formula  space group  case  functional  remark  result  expt.
tetragonal MgBaSbF  P4/nmm  -  r2SCAN and r2SCAN+rVV10  -  clamped-ion dielectric permittivity ε(∞) 6.31; ionic contribution to the dielectric constant 7.33; optical index n 2.51; double refraction 0.385; sub-bandgap reflectance 0.185; electronic polarizability α_e 15.6 Å³ per formula unit  -
InP/In0.625Ga0.375As heterostructure, strained to InP (001)  -  -  HSE06 + spin-orbit coupling  -  CBO (In0.625Ga0.375As − InP) -0.377 eV; VBO (InP − In0.625Ga0.375As) -0.472 eV; calculated bandgap of InP 1.384 eV; calculated bandgap of In0.625Ga0.375As 0.536 eV  -
In2Se3  Cc  -  r2SCAN+rVV10  -  formation energy -0.67 eV atom⁻¹  In2Se3 (phase not stated): formation enthalpy -82 kcal/mol, or -0.711 eV/atom (298 K)
monoclinic TaLi2O3  C2/m  hole-type charge carriers  HSE06 + spin-orbit coupling  -  Seebeck coefficient at 900 K and a carrier concentration of 1e+18 cm⁻³ 742 μV/K; Seebeck coefficient at 900 K and a carrier concentration of 1e+19 cm⁻³ 549 μV/K; Seebeck coefficient at 900 K and a carrier concentration of 1e+20 cm⁻³ 353 μV/K; Seebeck coefficient at 900 K and a carrier concentration of 1e+21 cm⁻³ 168 μV/K  -
BaI2·2H2O  C2/c  -  an estimate of Ce³⁺'s light (PBEsol ΔSCF and a learned potential's force constants)  -  predicted Stokes shift ΔS of the Ce³⁺ activator 0.53 eV; estimated FWHM of each of the two Ce³⁺ emission bands at room temperature 282 meV  -
tetragonal Hf3Si2  P4/mbm  -  the RPA on formation and cohesion (on r2SCAN's orbitals)  -  RPA cohesive energy 6.33 eV atom⁻¹; compound formation energy from RPA total energies -0.733 eV atom⁻¹  -
tetragonal Na5BrI4  I4/mmm  Te dopant on an I site (site 2 of 2), 1 in every 12 substituted  r2SCAN meta-GGA  -  net spin magnetic moment per cell 1 μB; maximum site-projected spin moment 0.625 μB  -
monoclinic Mg3PI3  Pm  -  r2SCAN meta-GGA  -  lowest q = 0 optical phonon frequency ν_opt (minus sign if imaginary) 31.74 cm⁻¹; mean electronic dielectric constant ε_∞ 3.995; direction-averaged n(0) 1.999  -
trigonal HfTiS3Se  P3m1  -  rVV10  -  bulk modulus B 39 GPa  -
monoclinic AuFe2RbI8  C2/m  -  r2SCAN+U+rVV10  -  modulus of the Fe atomic spin moment with SO coupling 3.69 μB  -
CsCl-type RuTi  -  -  v2-sregTM  -  electronic density of states near the Fermi level (within about 0.2 eV) 0.244 states/eV per atom; avg. Fermi velocity v_F 7.353 10⁵ m/s  -
Zn2BeO3  Imm2  V on Zn's site  r2SCAN with HSE06 band edges  further charges may be stable  zero-phonon line energy E_ZPL for capture of an electron by the defect with charge +2 1.83 eV; relaxation energy for electron capture in charge state +2 1.03 eV; mean energy of the phonons coupled to electron capture by a center of charge +2 76 meV; Huang–Rhys factor S (lower bound, electron capture, q = +2) 13.4; classical barrier height E_b for radiationless electron capture at defect charge +2 0.16 eV; peak emission energy E_em for electron capture at charge +2 (if radiative) 0.81 eV  -